Calculated properties

tetragonal IrRhTaZn in I4̄m2, no. 119 by SevenNet-l3i5 (machine-learned potential) -> atomic volume 15 Å³/atom
rhombohedral PtSe₄Sr₅ in R3̄m, no. 166 by r2SCAN+rVV10 -> atomic volume 30 Å³/atom
tetragonal Cd₄Pt₂Sr in P4₂/mnm, no. 136 by DFT-r2SCAN -> atomic volume 22 Å³/atom [experiment: volume = 21.71 Å³/atom (293 K, diffraction)]
CuPdSe4 in P2/c by DFT-r2SCAN -> atomic volume 21 Å³/atom
triclinic Br₈KSn₂V in P1̄, no. 2 by r2SCAN+U+rVV10 -> atomic volume 32 Å³/atom
PaOsAl2 in P21/m by DFT-r2SCAN -> atomic volume 18 Å³/atom
tetragonal CoMn₂Pt in P4/mmm, no. 123 by DFT-r2SCAN -> atomic volume 13 Å³/atom
Tl3La2ScTe6 in C2/m by r2SCAN+rVV10 -> atomic volume 35 Å³/atom
trigonal Cl₆GeNaY in P3̄1c, no. 163 by r2SCAN+rVV10 -> atomic volume 26 Å³/atom
hexagonal P₄Ru₆Sc in P6̄m2, no. 187 by MS-B86bl -> atomic volume 14 Å³/atom
Zr3MnO in Pm-3m, -3% uniaxial strain along [110] by CHGNet 0.3.0 (machine-learned potential) -> atomic volume 18 Å³/atom
triclinic Al₂₃S₂₄Te₁₂V in P1, no. 1 by DFT-r2SCAN -> atomic volume 26 Å³/atom
monoclinic Co₆Cu₂IrRu₆ in Cm, no. 8 by DFT-r2SCAN (remark: not the ground state) -> atomic volume 13 Å³/atom
rhombohedral Al₂In₃PSb₄ in R3m, no. 160 by DFT-r2SCAN -> atomic volume 31 Å³/atom
orthorhombic AlCo₃Hf₂ in Cmmm, no. 65 by DFT-r2SCAN -> atomic volume 14 Å³/atom
GaY2Ag in Fm-3m by DFT-PBEsol -> atomic volume 23 Å³/atom
trigonal Al₃₅As₃₆Ge in P3̄m1, no. 164 by DFT-r2SCAN -> atomic volume 18 Å³/atom
orthorhombic AsCaFeO₅ in P2₁2₁2₁, no. 19 by DFT-HSE06 -> atomic volume 13 Å³/atom
L12 NbRh₃, biaxially strained by -2% in the (111) plane by PET-OMat-S (machine-learned potential) -> atomic volume 14 Å³/atom [experiment: unstrained NbRh3 (Pm-3m): volume = 14.43 Å³/atom (diffraction)]
triclinic C₅H₄N₂O₃S₂ in P1̄, no. 2, biaxially strained by -3.6% in the (001) plane by r2SCAN+D3(BJ) -> atomic volume 11 Å³/atom [experiment: unstrained C5H4N2O3S2 (P-1): volume = 11.38 Å³/atom (293 K, diffraction)]
NTi₂Zn MAX phase, uniaxial strain ∥ [11̄00]: +2.4% by DFT-PBEsol -> atomic volume 13 Å³/atom
orthorhombic AgAs₂Ga₃S₂ in Pmc2₁, no. 26 by DFT-HSE06 -> atomic volume 22 Å³/atom
monoclinic Au₂Li₂SSe in C2/m, no. 12, SL with (m, n) = (2, 2) by DFT-HSE06 -> atomic volume 24 Å³/atom
tetragonal C₃Co₂Y₂ in P4̄m2, no. 115 by DFT-r2SCAN -> atomic volume 14 Å³/atom